Computed values

HSE06 run on (SOF3)(BF4) (space group R3m) finished: computed lowest direct bandgap = 7.35 eV
r2SCAN run on In3BN2P2 (space group P-4m2) finished: min. optical phonon freq. at Γ (imag. as negative) = 73.44 cm⁻¹
r2SCAN run on La2NiCuSi4 (space group Amm2), neutral copper-on-silicon antisite (Cu(Si)) (site 1 of 4), 32-atom cell, from the pure elements finished: ΔEf = 1.04 eV
r2SCAN + spin-orbit coupling run on LaAgOS (space group P4/nmm) finished: 900 K thermoelectric power (TEP) without doping = -426 μV/K
r2SCAN run on MgCo2In5 (space group P42/m) finished: shear modulus G = 49.2 GPa, elastic modulus (E) = 123 GPa, transverse contraction ratio = 0.25, theoretical density = 7.39 g/cm3, K = 81.2 GPa, A^U = 0.49
r2SCAN run on Ag (space group Pnnm) finished: volume per atom = 17.4 Å^3/atom; vs experiment: Ag (Fm-3m): volume = 17.06 Å³/atom (diffraction)
r2SCAN+rVV10 shifted to the HSE06 gap run on CaSnSe2 (space group P4/nmm) finished: static index of refraction (electronic only) = 4.01, high-frequency dielectric constant = 16.1, refractive index n (λ = 589 nm) = 4.35, birefringence in the long-wavelength limit = 1.413, birefringence value (Δn) at λ = 589 nm = 1.395, photon energy at which the direct absorption coefficient reaches 1 μm⁻¹ = 0.64 eV
r2SCAN+rVV10 run on tetragonal GeO2 (100) with a CsCl-type HoRh (100) overlayer (remark: this method failed a lab check: work of separation) finished: work of interfacial separation = 3.93 J/m²
r2SCAN run on Sc2FeVO6 (space group R3), -0.8% biaxial strain in the (0001) plane (remark: doubtful: the run may have ended in a false, metastable or unconverged electronic or spin state) finished: magnetic moment per atom = 0.64 μB per atom
r2SCAN+rVV10 run on Au (111) on top of Si-terminated La2SiO5 (010) finished: interfacial distance = 2.16 angstrom
r2SCAN+rVV10 run on tachyhydrite (CaMg2Cl6·12H2O) finished: in-plane electron effective mass m*ab = 0.46 mₑ, me* along c = 0.48 mₑ
r2SCAN+rVV10 run on C24H26Br2Si2 (space group P-1) finished: computed lowest direct bandgap = 2.33 eV
HSE06 + spin-orbit coupling run on Sr2Nb2O7 (space group Cmc21), electrons finished: peak τ-scaled power factor σS²/τ at 300 K under the constraint abs(S) ≥ 100 μV K⁻¹ = 4.8 ×10¹⁰ W/(m K² s)
r2SCAN run on MgIn2GeN4 (space group I-42m), at 600 K finished: phonon frequency at which cumulative κ_lat reaches 50% of the total = 80 cm⁻¹, phonon frequency at which cumulative κ_lat reaches 90% of the total = 146 cm⁻¹
r2SCAN + spin-orbit coupling run on FeNiRh2 (space group I-4m2) finished: orbital contribution to the Ni magnetic moment with spins oriented along the c axis = 0.045 μB
r2SCAN+rVV10 run on tetragonal Ga2Te5 (121) with a TaN (10-10) (P-6m2) overlayer (remark: this method failed a lab check: work of separation) finished: work of interfacial separation = 0.56 J/m²
r2SCAN run on beta-Sr2GeN2, (010) surface plane, terminated by Sr over N finished: mean tensile surface stress (τ11 + τ22)/2 = 1.3 N/m
r2SCAN run on In4P6N12S (space group Cm) finished: ratio of bulk modulus to shear modulus = 1.08, vl = 5.60 km s⁻¹, shear-wave speed cs = 3.60 km s⁻¹, mean sound velocity vm = 3.95 km s⁻¹, Debye temp. = 494 K, minimum phonon thermal conductivity = 1.3 W/(m·K)
r2SCAN with HSE06 band edges run on HfRh3 contact to ZnO (0001) (remark: this method failed its lab check) finished: Ec − EF at the interface = -0.34 eV, EF − Ev at the interface = 2.83 eV
r2SCAN+rVV10 run on Cs2Li2US4 (space group C2/m) finished: convex hull distance ΔE_hull = 0.0 meV/atom, energy of cohesion = 4.26 eV/atom, theoretical density = 4.60 g/cm3, DFT+SOC formation energy = -1.689 eV/atom
PBEsol+DMFT run on L12 Pd3Sn (space group Pm-3m), Lu substituting for Sn, 25% Lu finished: largest persistent d-electron local moment in the paramagnet = 0.000 μB, maximum short-time (τ = 0) d-shell moment = 0.672 μB
PET-MAD-S 1.6 (machine-learned potential) run on ordered HgS0.5Se0.5 (space group P-4m2) finished: min. optical phonon freq. at Γ (imag. as negative) = 20.84 cm⁻¹
HSE06 run on AgCuAl2Te4 (space group I-4), substitutional magnesium on the copper site (Mg(Cu)) finished: E(-/+) - E_VBM = 1.91 eV, E_CBM - E(-/+) = 0.21 eV
r2SCAN with HSE06 band edges run on ε-Ag2V4O11 (space group C2/m), substitutional titanium on the vanadium site (Ti(V)), site 4i at 0.15 0 0.15, in equilibrium with the phases into which the crystal would decompose (remark: further charges may be stable) finished: formation energy with the Fermi level at midgap = 1.23 eV